Simulation summary

NaGe2N3 (Cmc21) by HSE06+D3 => theoretical least direct gap 4.38 eV, theoretical band gap with spin-orbit coupling 4.28 eV, density 4.91 g/cm³
CsBa2I5 (Immm) by HSE06 => theoretical least direct gap 4.17 eV, theoretical band gap with spin-orbit coupling 3.81 eV, theoretical least direct gap with spin-orbit coupling 3.91 eV
K3NS2O6·H2O (P-1) by HSE06 => theoretical least direct gap 6.61 eV, theoretical band gap with spin-orbit coupling 6.55 eV
cesium rubidium rhenium oxide (Cs2Rb3ReO6) (C2/m) by HSE06 => theoretical least direct gap 3.60 eV, theoretical band gap with spin-orbit coupling 3.51 eV, theoretical least direct gap with spin-orbit coupling 3.55 eV
Sr6Y2Ga4O15 (C2) by HSE06 => theoretical least direct gap 5.23 eV, theoretical band gap with spin-orbit coupling 5.23 eV
francium lithium tin fluoride (FrLiSnF6) (P312) by HSE06 => theoretical least direct gap 7.47 eV, theoretical band gap with spin-orbit coupling 6.95 eV, theoretical least direct gap with spin-orbit coupling 7.00 eV
barium gallium oxide (BaGa2O4) (P63) by r2SCANh => theoretical least direct gap 4.65 eV, theoretical band gap with spin-orbit coupling 4.64 eV, density 5.18 g/cm³, energy above competing phases 6 meV/atom
zinc-blende BeTe by HSE06 => theoretical least direct gap 4.48 eV; vs observed: smallest direct gap 4.1 eV (298 K)
CuMnO2 (C2/m) by PBE => theoretical least direct gap 0.91 eV
bismuth iridium selenide (BiIrSe) (P213) by HSE06 => theoretical least direct gap 1.61 eV
potassium thallium oxide (K5Tl3O) (Immm) by HSE06 => theoretical least direct gap 0.72 eV
MgSnN2 (R-3m) by HSE06 => theoretical least direct gap 3.42 eV, theoretical band gap with spin-orbit coupling 3.17 eV; vs observed: MgSnN2 (alloy, Fm-3m): band gap 2.3 eV
lithium manganese arsenide (LiMnAs) (P4/nmm) by HSE06 => theoretical least direct gap 1.92 eV
Tl3TaS4 (I-43m), on the r2SCAN+rVV10 structure by HSE06 with spin-orbit coupling => theoretical least direct gap 2.93 eV; vs observed: band gap 2.7 eV (optical absorption edge)
monoclinic ZrO2 by r2SCAN0 => theoretical least direct gap 6.47 eV; vs observed: smallest direct gap 5.3 eV (monoclinic, electron energy loss spectroscopy)
KNaLaNbO5 (P4/nmm) by HSE06 => theoretical least direct gap 5.12 eV, theoretical band gap with spin-orbit coupling 5.07 eV
In8Rh(PF6)7F6 (P1) by HSE06 => theoretical least direct gap 1.97 eV
strontium calcium manganese selenide (SrCaMnSe3) (Cmcm) by HSE06 => theoretical least direct gap 2.83 eV
strontium tantalum oxide (SrTa2O6) (C2/m) by HSE06 => theoretical least direct gap 5.80 eV, theoretical band gap with spin-orbit coupling 5.80 eV, theoretical least direct gap with spin-orbit coupling 5.80 eV; vs observed: SrTa2O6 (Pnma): band gap 4.4 eV (powder, diffuse-reflection absorption spectroscopy); SrTa2O6 (orthorhombic, Pnma): band gap 4.4 eV
magnesium fluoride (MgF2) (P-6m2) by HSE06 => theoretical least direct gap 8.05 eV; vs observed: MgF2 (P42/mnm): band gap 12.0 eV
CdC2O4·3H2O (P-1) by HSE06 => theoretical least direct gap 5.42 eV, theoretical band gap with spin-orbit coupling 5.39 eV
francium strontium fluoride (Fr2SrF4) (I4/mmm) by r2SCAN => theoretical least direct gap 6.01 eV, theoretical band gap with spin-orbit coupling 5.81 eV, theoretical least direct gap with spin-orbit coupling 5.94 eV
cesium iron sulfide (Cs4Fe2S5) (P-1) by HSE06 => theoretical least direct gap 2.57 eV
Heusler Ru2TaGa by HSE06 => theoretical least direct gap 0.75 eV, theoretical band gap with spin-orbit coupling 0.25 eV, theoretical least direct gap with spin-orbit coupling 0.68 eV
rubidium sodium ruthenium oxide (RbNaRu2O8) (P2/c) by HSE06 => theoretical least direct gap 1.52 eV
silver cobalt ruthenium fluoride (AgCoRuF6) (P-31c) by r2SCAN+U => theoretical least direct gap 0.85 eV
potassium dysprosium rhenium oxide (K2DyReO6) (Fm-3m) by PBE0 (remark: 4f levels left out) => theoretical least direct gap 3.66 eV
lithium indium sulfide (LiIn5S8) (P-42m) by HSE06 => theoretical least direct gap 2.42 eV, theoretical band gap with spin-orbit coupling 2.36 eV
thallium titanium sulfide (Tl4TiS4) (P21/c) by r2SCAN+rVV10 => theoretical least direct gap 2.52 eV, theoretical band gap with spin-orbit coupling 2.33 eV
Fr2NaCmBr6 (Fm-3m) by HSE06 => theoretical least direct gap 5.34 eV, theoretical band gap with spin-orbit coupling 5.04 eV
Cu4B4TeSe7 (P1) by HSE06 => theoretical least direct gap 2.73 eV, theoretical band gap with spin-orbit coupling 2.41 eV, density 5.76 g/cm³, energy above competing phases 38 meV/atom
sodium neodymium copper fluoride (NaNdCu2F8) (I422) by r2SCAN (remark: 4f levels left out) => theoretical least direct gap 2.44 eV